{"compound": "Cr3CP", "space_group": "Cmcm", "method": "DFT (r2SCAN)", "elastic modulus c44 [GPa]": 117, "elastic modulus c55 [GPa]": 129, "elastic modulus c66 [GPa]": 132}
{"compound": "La2Ni4PdAs3", "space_group": "P-4m2", "method": "DFT (r2SCAN)", "minimum nickel–arsenic bond distance d_min [Å]": 2.35, "minimum nickel–palladium bond distance d_min [Å]": 2.46, "minimum lanthanum–nickel bond distance d_min [Å]": 3.17}
{"compound": "hexagonal Cu1 Ge1 Se7 Y3", "space_group": "P6₃", "system": "Sb_Ge defect", "method": "r2SCAN with HSE06 band edges", "number of singly occupied orbitals in the +1 charge state": 0.00, "number of singly occupied orbitals in the 0 charge state": 1, "number of singly occupied orbitals in the -1 charge state": 0.00}
{"compound": "Al0.5625Ga0.4375As0.4375P0.5625/GaAs on GaAs(001)", "method": "HSE06+SOC", "ΔEc (GaAs relative to Al₀.₅₆₂₅Ga₀.₄₃₇₅As₀.₄₃₇₅P₀.₅₆₂₅) [eV]": -0.046, "ΔEv (Al₀.₅₆₂₅Ga₀.₄₃₇₅As₀.₄₃₇₅P₀.₅₆₂₅ relative to GaAs) [eV]": -0.508, "calculated band gap Eg of Al₀.₅₆₂₅Ga₀.₄₃₇₅As₀.₄₃₇₅P₀.₅₆₂₅ [eV]": 1.858, "calculated band gap Eg of GaAs [eV]": 1.304}
{"compound": "tetragonal Ba1 In1 Mg2", "space_group": "P4/nmm", "method": "DFT (r2SCAN)", "optical absorption per unit volume of a small spherical particle in water between 400 and 700 nm [μm²/μm³]": 24, "optical absorption per unit volume of a small spherical particle in water between 700 and 1350 nm [μm²/μm³]": 5.1}
{"compound": "trigonal In1 Pd3 Sc2", "space_group": "P-3m1", "method": "DFT (r2SCAN)", "avg. Bader charge (Sc) [e]": 1.63, "avg. Bader charge (Pd) [e]": -1.18, "avg. Bader charge (In) [e]": 0.29}
{"compound": "delafossite ScCuO₂", "space_group": "R-3m", "experiment": "optical gap = 3.88 eV (3-layer polytype, powder, UV-vis absorption spectra)", "method": "hybrid DFT (HSE06)", "calculated smallest valence-to-conduction band gap at the same k-point [eV]": 3.797}
{"compound": "calcite-type CoCO₃", "experiment": "volume = 9.39 Å³/atom (diffraction)", "method": "rev-vdW-DF2", "cell volume per atom [A^3/atom]": 9.3}
{"compound": "Ti₃Ir on diamond(100)", "method": "DFT (r2SCAN)", "interfacial energy γ [J/m²]": 2.77}
{"compound": "monoclinic Al2 O4 Sr1", "space_group": "C2", "system": "holes", "method": "r2SCAN+SOC", "remark": "The holes are so heavy that they may hop rather than move in bands, which the calculation assumes", "peak relaxation-time-normalized power factor at 300 K [×10¹⁰ W/(m K² s)]": 9.5, "peak relaxation-time-normalized power factor at 600 K [×10¹⁰ W/(m K² s)]": 10, "peak relaxation-time-normalized power factor at 900 K [×10¹⁰ W/(m K² s)]": 10}
{"compound": "cubic In1 Ru2 Ta1", "space_group": "Fm-3m", "method": "RPA@r2SCAN", "E_f [eV/atom]": -0.42}
{"compound": "hexagonal H1 W1", "space_group": "P6₃/mmc", "method": "DFT (r2SCAN)", "optical dielectric constant (real part, 633 nm)": 12, "absorptive part ε2 of the complex permittivity for 633 nm light": 15}